Q: What does r²SCAN+rVV10 give for K2MnS3 (Cmcm)?
A: The magnitude of C_Q(Mn) is 14.2 MHz and the Mn NQR frequency ν_NQR (highest line) is 4.27 MHz.

Task: estimate the r²SCAN result for intermetallic ScHfPdAu (No. 216).
Answer: ε_2 at 0.5 eV excluding the intraband (Drude) term 62, ε_2 at 0.75 eV excluding the intraband (Drude) term 31, ε_2 at 1 eV excluding the intraband (Drude) term 13, ε_2 at 1.25 eV excluding the intraband (Drude) term 8.5, ε_2 at 1.5 eV excluding the intraband (Drude) term 8.0 and ε_2 at 2 eV excluding the intraband (Drude) term 6.5

Task: estimate the GGA-PBEsol result for Ag2CuGeTe4 (I-42m).
Answer: bulk modulus 53 GPa

Task: estimate the r²SCAN+U result for GdCrO3 (Pnma).
Answer: √⟨u²⟩ per Cartesian component for Gd at 298 K 0.064 angstrom, √⟨u²⟩ per Cartesian component for Cr at 298 K 0.053 angstrom and √⟨u²⟩ per Cartesian component for O at 298 K 0.072 angstrom

Task: estimate the r²SCAN result for intermetallic Ba8MgIn2 (No. 71).
Answer: formation energy -0.2 eV/atom

Q: What does rev-vdW-DF2 give for 3R-tungsten disulfide (-2.4% biaxial strain in the (0001) plane)?
A: The average volume per atom is 17 Å^3/atom.
In the lab, unstrained WS2 (R3m) shows a volume of 17.74 Å³/atom (diffraction).

Task: estimate the r²SCAN result for the barium copper rhodium oxide BaCu3Rh4O12 (No. 204).
Answer: hydrostatic bulk modulus 227 GPa

Task: estimate the r²SCAN result for intermetallic Ca3Au2Sn (No. 123).
Answer: electric field gradient (EFG) V_zz at tin nuclei -18.4 ×10²¹ V/m² and Sn quadrupolar asymmetry parameter η_Q 0.00

Task: estimate the r²SCAN result for MgPd2Cu (I4/mmm).
Answer: formation energy -0.5 eV/atom

Q: What does r²SCAN give for the rubidium gadolinium copper sulfide RbGd2CuS4 (No. 63) (remark: without LO-TO splitting)?
A: The maximum zone-center phonon frequency (no LO-TO splitting) is 322 cm^-1.

Task: estimate the r²SCAN on a learned potential's paths result for S hopping between interstitial positions in zinc beryllium sulfide Zn3BeS4 (No. 121) (path: the easiest that leads in all three directions).
Answer: 3D migration barrier 0.59 eV

Q: What does r²SCAN+rVV10 give for C9H11Cu2N15 (No. 2)?
A: The calculated smallest direct gap is 1.35 eV.

Task: estimate the r²SCAN result for Ru2Si (Fd-3m).
Answer: average volume per atom 13 Å^3/atom

Q: What does GGA-PBEsol give for the lanthanum ruthenium copper carbide LaRu2Cu2C (No. 123)?
A: The near-Fermi-level density of states (DOS, window half-width ≈ 0.2 eV) is 0.809 states/eV per atom, the VRH shear modulus G is 67.70 GPa, the Hill Young's modulus E_H is 179.9 GPa, the elastic modulus C11 is 366.2 GPa, the elastic modulus C12 is 93.38 GPa and the elastic modulus C13 is 118.2 GPa.

Q: What does r²SCAN with HSE06 band edges give for a Cd antisite on the Ag site in AgCdCuS4Si (No. 82) (in the growth that favours it most)?
A: The formation energy at the VBM for charge state +1 is -0.59 eV, the formation energy at the VBM for charge state 0 is 1.49 eV and the formation energy at the VBM for charge state -1 is 4.16 eV.

Task: estimate the r²SCAN+rVV10 result for BiPSi (No. 9).
Answer: electric field gradient (EFG) V_zz at phosphorus nuclei -4.22 ×10²¹ V/m² and P quadrupolar asymmetry parameter η_Q 0.09

Q: What does r²SCAN give for the cadmium titanium nitride CdTiN2 (No. 33)?
A: The directional harmonic mean hole mass ⟨1/m_h*⟩⁻¹ is 1.183 m_0.

Task: estimate the r²SCAN result for the barium bismuth fluoride Ba3Bi2F12 (No. 1).
Answer: average atomic basin volume of barium from Bader analysis 24.0 Å^3, average atomic basin volume of bismuth from Bader analysis 18.1 Å^3 and average atomic basin volume of fluorine from Bader analysis 14.8 Å^3

Q: What does r²SCAN give for intermetallic Fe4Ir15Pd (No. 123)?
A: The formation energy is 0.0 eV/atom.

Task: estimate the r²SCAN result for S2Se2Sn7Te3 (No. 166) (on the lattice of Pb7S2Se2Te3).
Answer: average nearest-neighbour interatomic distance 3.100 angstrom and mean bond length between the Sn site and its 6 nearest neighbours 3.137 angstrom

Q: What does r²SCAN, from the Fermi surface give for the nickel boride Ni5B3 (No. 140)?
A: The mean free-carrier plasma frequency ω_pl is 3.49 eV.

Task: estimate the r²SCAN+rVV10 result for KReOBr4 (C2/m).
Answer: magnitude of C_Q(Re) 1746 MHz, Re NQR frequency ν_NQR (highest line) 523 MHz, electric field gradient (EFG) V_zz at oxygen nuclei 1.78 ×10²¹ V/m², O quadrupolar asymmetry parameter η_Q 0.16, magnitude of C_Q(O) 1.10 MHz and O NQR frequency ν_NQR (highest line) 0.328 MHz

Q: What does r²SCAN give for MoPd14Cu (P4/mmm)?
A: The average partial charge on molybdenum by Bader partitioning is 1.13 e, the average partial charge on palladium by Bader partitioning is -0.10 e and the average partial charge on copper by Bader partitioning is 0.32 e.

Q: What does r²SCAN give for intermetallic Y3Cu4Al2 (No. 12)?
A: The number of 4d electrons per yttrium atom in filled states is 2.2, the centre of gravity of the occupied Y 4d states with respect to the Fermi energy is -2.15 eV, the number of 3d electrons per copper atom in filled states is 9.7, the centre of gravity of the occupied Cu 3d states with respect to the Fermi energy is -3.30 eV, the number of 3p electrons per aluminum atom in filled states is 2.6 and the centre of gravity of the occupied Al 3p states with respect to the Fermi energy is -2.29 eV.

Q: What does r²SCAN give for Zr2Pd2AgAuIn2 (P-4m2)?
A: The formation energy is -0.6 eV/atom.

Q: What does GGA-PBEsol give for AgAlS2 (silver aluminium sulfide) (No. 156) (+0.75% biaxial strain in the (11-20) plane)?
A: The min. optical phonon freq. at Γ (imag. as negative) is 41.75 cm^-1, the ε_∞ (isotropic average) is 8.037 and the mean long-wavelength refractive index is 2.835.
When unstrained AgAlS2 (chalcopyrite, I-42d) is measured, the refractive index is 2.3.

Q: What does LAK give for the lanthanum osmium antimonide LaOs4Sb12 (No. 204)?
A: The formation energy is -0.2 eV/atom.

Q: What does r²SCAN+D3(BJ)-ATM give for CaMg2CdO4 (Cmmm) (+1.5% biaxial strain in the (001) plane)?
A: The min. optical phonon freq. at Γ (imag. as negative) is 23.40 cm^-1, the ε_∞ (isotropic average) is 3.711 and the mean long-wavelength refractive index is 1.927.

Q: What does r²SCAN+U give for the chromium niobium oxide CrNb2O6 (No. 15) (at 600 K)?
A: The phonon frequency below which 50% of the heat is carried for a grain size of 100 nm is 78 cm^-1 and the phonon frequency below which 90% of the heat is carried for a grain size of 100 nm is 356 cm^-1.

Task: estimate the r²SCAN+rVV10 result for AsS4Y (No. 2) (at 300 K).
Answer: lattice thermal conductivity κ_L in the a direction 3.7 W/m·K, lattice thermal conductivity along the b axis 2.6 W/m·K and κ_ph ∥ c 0.99 W/m·K

Task: estimate the r²SCAN+rVV10 result for AuBr2ClFr (No. 139).
Answer: energy separation between the two highest valence bands 0.83 eV

Task: estimate the r²SCAN+rVV10 result for glassy (Al2O3)0.653(ZrO2)0.347 (remark: a learned potential made the glass).
Answer: harmonic specific heat at 500 K 0.831 kJ/(kg K) and harmonic specific heat at 600 K 0.872 kJ/(kg K)